DFT results

HSE06 hybrid DFT gives orthorhombic Cs2Cu2ThS4 (cesium copper thorium sulfide) (Pbam, #55) a mean atomic volume of 30.5 Å^3/atom.
r2SCAN meta-GGA gives Ca3GaP3 (Cmce) an electron effective mass along [001] of 0.46 m_e, a b-axis electron effective mass of 0.46 m_e and a m_e*[100] of 0.79 m_e.
r2SCAN+rVV10 gives tetragonal Rb2PaI2Cl4 (I4/mmm, #139) a distance between the nearest protactinium and chlorine atoms of 2.62 Å, a distance between the nearest protactinium and iodine atoms of 3.05 Å and a distance between the nearest rubidium and iodine atoms of 3.80 Å.
PET-OMat-S+D3(BJ) (machine-learned potential) predicts that monoclinic PtSSe (C2/m, #12) (-1.2% biaxial strain parallel to (100)) (remark: without LO-TO splitting) has an ω_max(Γ) of 335 cm^-1.
r2SCAN meta-GGA predicts that orthorhombic Sr-Ag-In compound Sr3Ag2In9 (Immm, #71) has a bare conduction-electron plasma energy E_p of 3.26 eV, a lowest principal unscreened plasma frequency of 2.51 eV, a lowest-energy plasmon of 10.92 eV, a plasmonic figure of merit −ε′/ε″ at 633 nm of 0.26, a solar energy absorption of an opaque layer of 35 % and a T_lum (film thickness 10 nm) of 17 %.
r2SCAN meta-GGA predicts that LaSc5Zn4 (P4/mmm) has an EFG tensor eigenvalue V_zz for La of -16.3 ×10²¹ V/m², an asymmetry parameter η of the La EFG tensor of 0.00, an abs(C_Q) for La of 81.0 MHz and a La NQR frequency ν_NQR (highest line) of 17.4 MHz.
r2SCAN meta-GGA gives hexagonal Dy-Ni-Sn compound DyNiSn (P-62m, #189) a tin 5p occupation number per atom of 3.0 and a normalized first moment of the occupied Sn 5p projected density of states about E_F of -2.95 eV.
r2SCAN+rVV10 predicts that rhombohedral RbBe2NpCl8 (rubidium beryllium neptunium chloride) (R-3, #148) has a volume magnetization μ_0M of 0.16 T.
r2SCANh predicts that orthorhombic RbCuZrSe3 (rubidium copper zirconium selenide) (Cmcm, #63) (at the r2SCAN+rVV10 geometry) has a calculated minimum direct energy gap of 1.02 eV. As measured, it has a band gap of 0.95 eV (diffuse reflectance).
G₀W₀@HSE06 predicts that tetragonal CaVO2 (calcium vanadium oxide) (I4_1/amd, #141) (start: HSE06) has a G0W0 quasiparticle band gap with an HSE06 starting point of 3.77 eV, a minimum spin-conserving direct band gap (HSE06+G0W0) of 4.18 eV, a splitting between majority- and minority-spin conduction band edges in HSE06-based G0W0 of 0.00 eV and a VBM spin splitting (G0W0, HSE06 starting point) of 0.00 eV.
r2SCAN+rVV10 and r2SCAN gives 3R-MoS2 (R3m, #160) a Frohlich coupling strength for holes of 0.009, a polaron binding energy E_p (holes) of 0.45 meV, a m* (hole polaron) of 0.74 m_e and an average LO phonon energy of 50 meV.
r2SCAN meta-GGA predicts that orthorhombic Sc-Au-Ga compound Sc6Au5Ga (Cmmm, #65) has a distance between the nearest scandium and gold atoms of 2.80 Å and a distance between the nearest scandium and gallium atoms of 2.93 Å.
r2SCAN meta-GGA predicts that K2Cu(SeO4)2·6H2O Tutton's salt has a DOS effective mass m_d* of the conduction band of 15 m_e, an effective DOS N_c (T = 300 K) of 1.4e+21 per cm³, a gap to the next-higher conduction band in the same spin channel of 0.00 eV, an E_CBM(opposite spin) − E_CBM of 1.80 eV, a hole density-of-states effective mass of 16 m_e and an effective density of states in the valence band at room temperature of 1.6e+21 per cm³.
r2SCAN meta-GGA predicts that orthorhombic Ca-Pd-Al compound CaPd2Al3 (Cmcm, #63) has an absorptive part of the interband relative permittivity at 3 eV of 12 and an absorptive part of the interband relative permittivity at 5 eV of 6.4.
r2SCAN+rVV10 gives monoclinic Na3LiPa2Te6 (sodium lithium protactinium telluride) (C2/m, #12) a net spin moment of 0.00 μ_B/atom.
r2SCAN meta-GGA predicts that Ca3Y2TaN6 (C2/m) has an E_f of -1.47 eV atom⁻¹.
PET-OMAD-S+D3(BJ) (machine-learned potential) predicts that monoclinic Hg2Cd2Se3Te (Pm, #6) (+0.75% biaxial strain parallel to (100)) has a frequency of the lowest Γ-point optical mode (negative values denote imaginary frequencies) of 10.06 cm^-1.
DD-r2SCANH with spin-orbit coupling gives CuAlSi2As4 (I-4) a calculated band-gap energy of 1.37 eV.
r2SCAN meta-GGA gives orthorhombic Ni4Ta2O9 (nickel tantalum oxide) (Pbcn, #60) a bulk modulus K of 186 GPa.
r2SCAN meta-GGA predicts that monoclinic Ba2(O2)F2 (C2/m, #12) has an electron effective mass at 13° from [101] of 0.74 m_e, a b-axis electron effective mass of 0.75 m_e and an electron effective mass at 6° from [10−1] of 1.8 m_e.
HSE06+SOC predicts that holes in Ba3Sc2O6 (I4/mmm) has a maximum power factor divided by relaxation time at room temperature with a Seebeck coefficient magnitude of at least 100 μV/K of 7.2 ×10¹⁰ W/(m K² s).
r2SCAN+rVV10 predicts that Tl2InGaBr4 (P2/m) has a mean atomic volume of 34.2 Å^3/atom.
r2SCAN+rVV10 gives Pnma Sr2Ge(001) on Pnna SnWO4(010) an interfacial work of separation of 1.35 J/m^2, a shortest nearest-neighbor distance across the interface of 2.41 Å and an interface dipole of -1.27 eV.
r2SCAN+rVV10 with HSE06 band edges gives a TiSi2(010) (Cmcm) contact to MgAl2O4(100) (remark: this method failed a lab check: a barrier's change between two metals on one substrate) an electron injection barrier of 2.53 eV and a hole injection barrier of 4.74 eV.
r2SCAN+rVV10 gives trigonal Cs3K(TeO3)2 (P-3m1, #164) a splitting of the top two valence bands of 0.00 eV.
r2SCAN meta-GGA predicts that pyrochlore Sc2Si2O7 (Fd-3m, #227) has a crystallographic density D_x of 4.28 g cm⁻³, an energy relative to the most stable decomposition products of 68 meV atom⁻¹ and a cohesive energy of 6.76 eV atom⁻¹. Measurements on it find a density of 4.28 g/cm³ (pyrochlore).
r2SCAN meta-GGA gives tetragonal Ti-Ta-Nb compound Ti2TaNb5 (I4/mmm, #139) an EFG tensor eigenvalue V_zz for Ti of 0.69 ×10²¹ V/m², an asymmetry parameter η of the Ti EFG tensor of 0.25, an abs(C_Q) for Ti of 4.12 MHz, a Ti NQR frequency ν_NQR (highest line) of 0.878 MHz, an EFG tensor eigenvalue V_zz for Ta of -4.91 ×10²¹ V/m² and an asymmetry parameter η of the Ta EFG tensor of 0.79.
r2SCAN meta-GGA gives anti-ThCr2Si2-type Gd2BiO2 a magnitude of the spin contribution to the gadolinium magnetic moment in the presence of SOC of 6.82 Bohr magnetons.
r2SCAN meta-GGA gives monoclinic Ca3Al3P (calcium aluminum phosphide) (P2_1/m, #11) a Drude plasma energy ħΩ_p of 2.56 eV, an rms electron group velocity at E_F of 4.56 ×10⁵ m/s, a resistivity–mean free path product (ρλ) of 42.5 ×10⁻¹⁶ Ω m², a minimum plasma frequency of 0.77 eV, a Drude plasma energy (maximum over directions) of 3.96 eV and a product of bulk resistivity and mean free path (ρ_0λ) along the optimal axis of 20.5 ×10⁻¹⁶ Ω m².
r2SCAN meta-GGA gives ScAlO3 perovskite a crystallographic density D_x of 4.29 g cm⁻³, an energy relative to the most stable decomposition products of 15 meV atom⁻¹ and a cohesive energy of 6.80 eV atom⁻¹. As measured, ScAlO3 (Pnma) has a density of 4.28 g/cm³ (perovskite).
r2SCAN+rVV10 gives CaY5Bi6 (C2/m) a density of states at the Fermi energy including spin-orbit interaction of 0.21 per eV per atom.
HSE06 hybrid DFT predicts that RbGdCdSe3 (Cmcm) has a calculated minimum direct energy gap of 3.00 eV.